When MgAu8In2 (space group Immm, orthorhombic) is calculated with r²SCAN (remark: metallic, and in good metals electrons carry most of the heat), the Pugh's ductility index (B/G) is 6.28, the longitudinal sound velocity is 3.10 km/s, the transverse elastic wave velocity vt is 1.12 km/s, the average acoustic velocity is 1.27 km/s, the T_Debye is 142 K and the minimum lattice thermal conductivity is 0.42 W/mK. We ran r²SCAN on Sc6Zn5Ge (space group Cmmm) (remark: metallic, and in good metals electrons carry most of the heat) and found that its Pugh's ductility index (B/G) is 1.75, its longitudinal sound velocity is 5.44 km/s, its transverse elastic wave velocity vt is 3.10 km/s, its average acoustic velocity is 3.44 km/s, its T_Debye is 388 K and its minimum lattice thermal conductivity is 0.93 W/mK. When La6SbAs3S2 (space group C2/m, monoclinic) is calculated with r2SCAN+rVV10 (remark: metallic, and in good metals electrons carry most of the heat), the Pugh's ductility index (B/G) is 1.71, the longitudinal sound velocity is 4.65 km/s, the transverse elastic wave velocity vt is 2.67 km/s, the average acoustic velocity is 2.96 km/s, the T_Debye is 287 K and the minimum lattice thermal conductivity is 0.59 W/mK. We ran r²SCAN on Ni3CoSe4 (space group P-43m, cubic) (remark: metallic, and in good metals electrons carry most of the heat) and found that its Pugh's ductility index (B/G) is 2.23, its longitudinal sound velocity is 3.69 km/s, its transverse elastic wave velocity vt is 1.95 km/s, its average acoustic velocity is 2.18 km/s, its T_Debye is 245 K and its minimum lattice thermal conductivity is 0.60 W/mK. When Gd(OH)2Cl (space group P2_1/m, monoclinic) is calculated with r²SCAN, the Pugh's ductility index (B/G) is 2.06, the longitudinal sound velocity is 4.17 km/s, the transverse elastic wave velocity vt is 2.26 km/s, the average acoustic velocity is 2.52 km/s, the T_Debye is 328 K and the minimum lattice thermal conductivity is 0.92 W/mK. When Y3InS (space group Cmcm, orthorhombic) is calculated with r2SCAN+rVV10 (remark: metallic, and in good metals electrons carry most of the heat), the Pugh's ductility index (B/G) is 1.71, the longitudinal sound velocity is 4.91 km/s, the transverse elastic wave velocity vt is 2.81 km/s, the average acoustic velocity is 3.12 km/s, the T_Debye is 313 K and the minimum lattice thermal conductivity is 0.66 W/mK. We ran r²SCAN on Sc2ZrS3 (space group P6_3/mmc, hexagonal) (remark: metallic, and in good metals electrons carry most of the heat) and found that its Pugh's ductility index (B/G) is 1.79, its longitudinal sound velocity is 6.85 km/s, its transverse elastic wave velocity vt is 3.87 km/s, its average acoustic velocity is 4.31 km/s, its T_Debye is 492 K and its minimum lattice thermal conductivity is 1.2 W/mK. When Zr5CoSb3 (space group P63/mcm) is calculated with r²SCAN (remark: metallic, and in good metals electrons carry most of the heat), the Pugh's ductility index (B/G) is 1.71, the longitudinal sound velocity is 5.27 km/s, the transverse elastic wave velocity vt is 3.02 km/s, the average acoustic velocity is 3.35 km/s, the T_Debye is 364 K and the minimum lattice thermal conductivity is 0.83 W/mK. When Sc2CuGa (space group P4/mmm, tetragonal) is calculated with r²SCAN (remark: metallic, and in good metals electrons carry most of the heat), the Pugh's ductility index (B/G) is 1.80, the longitudinal sound velocity is 5.53 km/s, the transverse elastic wave velocity vt is 3.12 km/s, the average acoustic velocity is 3.47 km/s, the T_Debye is 395 K and the minimum lattice thermal conductivity is 0.96 W/mK. We ran r2SCAN+rVV10 on TaNb2Te6 (space group C2/m) (remark: metallic, and in good metals electrons carry most of the heat) and found that its Pugh's ductility index (B/G) is 1.60, its longitudinal sound velocity is 3.11 km/s, its transverse elastic wave velocity vt is 1.82 km/s, its average acoustic velocity is 2.02 km/s, its T_Debye is 201 K and its minimum lattice thermal conductivity is 0.42 W/mK. When Rh9Ir2Pt (space group P4/mmm) is calculated with r²SCAN (remark: metallic, and in good metals electrons carry most of the heat), the Pugh's ductility index (B/G) is 1.80, the longitudinal sound velocity is 5.88 km/s, the transverse elastic wave velocity vt is 3.33 km/s, the average acoustic velocity is 3.70 km/s, the T_Debye is 458 K and the minimum lattice thermal conductivity is 1.2 W/mK. Experimentally, PdPtBi2 (alloy, hexagonal NiAs type, Pd and Pt randomly sharing one site, P63/mmc) has a Debye temperature of 165 K (calorimetric, specific heat). When PdPtBi2 (space group P-3m1) is calculated with r²SCAN (remark: metallic, and in good metals electrons carry most of the heat), the Pugh's ductility index (B/G) is 3.81, the longitudinal sound velocity is 3.33 km/s, the transverse elastic wave velocity vt is 1.47 km/s, the average acoustic velocity is 1.66 km/s, the T_Debye is 174 K and the minimum lattice thermal conductivity is 0.43 W/mK. When Pt2AuZn6 (space group C2/m, monoclinic) is calculated with r²SCAN (remark: metallic, and in good metals electrons carry most of the heat), the Pugh's ductility index (B/G) is 3.29, the longitudinal sound velocity is 4.02 km/s, the transverse elastic wave velocity vt is 1.87 km/s, the average acoustic velocity is 2.10 km/s, the T_Debye is 257 K and the minimum lattice thermal conductivity is 0.73 W/mK. We ran r²SCAN on Ca3ZnGe5O14 (space group P321) and found that its Pugh's ductility index (B/G) is 2.84, its longitudinal sound velocity is 5.79 km/s, its transverse elastic wave velocity vt is 2.84 km/s, its average acoustic velocity is 3.19 km/s, its T_Debye is 411 K and its minimum lattice thermal conductivity is 1.2 W/mK. We ran r2SCAN+rVV10 on EuHgSnS4 (space group Ama2, orthorhombic) and found that its Pugh's ductility index (B/G) is 2.02, its longitudinal sound velocity is 3.52 km/s, its transverse elastic wave velocity vt is 1.92 km/s, its average acoustic velocity is 2.14 km/s, its T_Debye is 218 K and its minimum lattice thermal conductivity is 0.48 W/mK. When Ce2W3O12 (space group C2/c, monoclinic) is calculated with r2SCAN+U, the Pugh's ductility index (B/G) is 2.07, the longitudinal sound velocity is 4.00 km/s, the transverse elastic wave velocity vt is 2.17 km/s, the average acoustic velocity is 2.42 km/s, the T_Debye is 293 K and the minimum lattice thermal conductivity is 0.77 W/mK.